Computed values

CaAlTcO6 [F-43m] was studied in r²SCAN, where its atomic volume equals 11.5 Å³/atom.

Within PBE+D4, RbCs3H4 [Pm-3m, No. 221] is found to have an atomic volume of 30.5 Å³/atom.

Within r²SCAN, ThOSe [P4/nmm] is found to have an atomic volume of 19.2 Å³/atom. In experiments on it, the volume is 19.10 Å³/atom (diffraction).

Within r²SCAN, VTiB2 [P4/mmm, No. 123] is found to have an atomic volume of 10.6 Å³/atom.